Simulation summary

Crystal & Space group & Case & lab value & Functional & Volume [Å³ per atom] \\
\hline
Co$_{9}$PrSi$_{2}$ & I4$_{1}$/amd & - & - & DFT-r2SCAN & 13 \\
tr3-CaSi$_{2}$ & - & -1.2% uniaxial strain along [1-100] & unstrained CaSi2 (P-3m1): volume = 22.25 Å³/atom (diffraction) & DFT-PBEsol & 22 \\
Ti$_{4}$Sb$_{2}$N & I4/mmm & - & - & DFT-r2SCAN & 17 \\
Pd$_{4}$CuO$_{5}$ & Pm & - & - & DFT-r2SCAN & 12 \\